{"compound": "Ru7W", "space_group": "P-6m2", "method": "r2SCAN", "ρ_calc [g/cc]": 13.43, "energy relative to competing phases [meV per atom]": -5, "atomization energy per atom [eV atom⁻¹]": 6.54, "density of states at the Fermi energy [per eV per atom]": 0.76}
{"compound": "(1 0 0)-oriented Co4TiGe3 surface", "space_group": "P4/mmm", "method": "r2SCAN", "surface energy γ [J/m^2]": 1.24}
{"compound": "γ-InSe", "space_group": "R3m", "system": "at 300 K", "method": "r²SCAN+rVV10", "a-axis lattice thermal conductivity [W/m-K]": 12, "phonon thermal conductivity along b [W/m-K]": 12, "lattice part of the thermal conductivity along c [W/m-K]": 1.6, "lab value": "thermal conductivity 8.5 W/(m K) (γ, in the basal plane), thermal conductivity 0.76 W/(m K) (along c, 295 K, time-domain thermoreflectance)"}
{"compound": "B2CS", "space_group": "I-42d", "method": "mBEEF", "calculated minimum direct band gap [eV]": 1.791}
{"compound": "AuZnAg2Cl6", "space_group": "P1", "method": "r²SCAN+rVV10", "splitting between the top valence band and the next same-spin band [eV]": 0.60}
{"compound": "SnPb2Sr3Se6", "space_group": "C2/m", "method": "r²SCAN+rVV10", "selenium 4p occupation number per atom": 5.0, "selenium 4p band centre (filled states only, valence band top at zero) [eV]": -2.08}
{"compound": "β-Ga2O3", "space_group": "C2/m", "system": "Mg on Ga's site next to interstitial H", "method": "HSE06", "association energy (isolated defects minus complex) for Fermi level at the host's own trapped hole's level [eV]": 0.20, "association energy (isolated defects minus complex) for Fermi energy at mid-gap [eV]": 0.65, "association energy (isolated defects minus complex) for Fermi energy at the conduction band edge [eV]": 0.65, "association energy (isolated defects minus complex) for neutral defects [eV]": 4.05}
{"compound": "Y2Fe3Rh2B4", "space_group": "Fmmm", "method": "r2SCAN", "principal EFG component Vzz at the Y site [×10²¹ V/m²]": -9.01, "(Vxx − Vyy)/Vzz at the Y site": 0.26, "principal EFG component Vzz at the Rh site [×10²¹ V/m²]": 7.30, "(Vxx − Vyy)/Vzz at the Rh site": 0.03, "principal EFG component Vzz at the B site [×10²¹ V/m²]": 0.80, "(Vxx − Vyy)/Vzz at the B site": 0.52}
{"compound": "WCa2O5", "space_group": "Pnma", "method": "r²SCAN shifted to the HSE06 gap", "photon energy at which the direct absorption coefficient reaches 1 μm⁻¹ [eV]": 4.23, "calculated offset of the absorption onset above the band gap [eV]": 0.07, "photon energy at which the direct absorption coefficient reaches 10 μm⁻¹ [eV]": 4.78, "α at 589 nm (direct transitions only) [per μm]": 0.00, "ideal solar conversion efficiency of a 0.5 micron thick PV cell without phonon-assisted absorption [%]": 0.0}
{"compound": "Ni4Zr2HfSb4", "space_group": "I-42m", "method": "r2SCAN", "longitudinal piezoelectric e constant maximised over direction [C/m²]": 0.01, "largest longitudinal piezoelectric modulus d [pC/N]": 0.1, "maximum shear piezoelectric charge constant [pC/N]": 0.4, "absolute value of the hydrostatic piezoelectric charge coefficient [pC/N]": 0.0, "maximum longitudinal piezoelectric voltage coefficient [mV m/N]": 0.4, "highest electromechanical coupling constant K² (thickness mode) [%]": 0.0}
{"compound": "(1 0 3)-oriented SrBa2O3 surface", "space_group": "Immm", "system": "terminated by O over Ba2SrO, from the bulk band edges", "method": "r2SCAN", "surface ionisation energy [eV]": 3.34}
{"compound": "GaInZnTe2Se2", "space_group": "C2", "method": "HSE06 + SOC", "electrical conductivity per relaxation time σ/τ of the undoped material in its most conductive direction at 900 K [×10¹⁸ per Ω m s]": 0.00031, "undoped σ/τ along the second-best conducting axis at 900 K [×10¹⁸ per Ω m s]": 0.00016, "smallest eigenvalue of the σ/τ tensor at zero doping and 900 K [×10¹⁸ per Ω m s]": 0.00015}
{"compound": "tetragonal Bi2O2Se(103) deposited on cubic CdS(110)", "method": "r²SCAN+rVV10", "ideal work of separation (W_sep) [J/m^2]": 0.75, "shortest interatomic distance across the interface [Å]": 2.24, "interface dipole potential step ΔV [eV]": -0.51}
{"compound": "TiSOCl6", "space_group": "P-1", "system": "at 3 GPa", "method": "r²SCAN+D3(BJ)", "longest Ti–X distance (X = first-shell neighbor) [Å]": 2.447, "volumetric change [%]": -13.84}
{"compound": "(1 1 0)-oriented BiGa2In6 surface", "space_group": "C2/m", "system": "8.5 Å film", "method": "HSE06", "near-Fermi-level density of states (DOS, window half-width ≈ 0.2 eV) [states/eV per atom]": 0.341}
{"compound": "Li3CuFe2O6", "space_group": "C2/m", "method": "r²SCAN+U shifted to the HSE06 gap", "calculated offset of the absorption onset above the band gap [eV]": 0.28, "photon energy at which the direct absorption coefficient reaches 10 μm⁻¹ [eV]": 2.76, "α at 589 nm (direct transitions only) [per μm]": 0.00, "ideal solar conversion efficiency of a 0.5 micron thick PV cell without phonon-assisted absorption [%]": 12.7}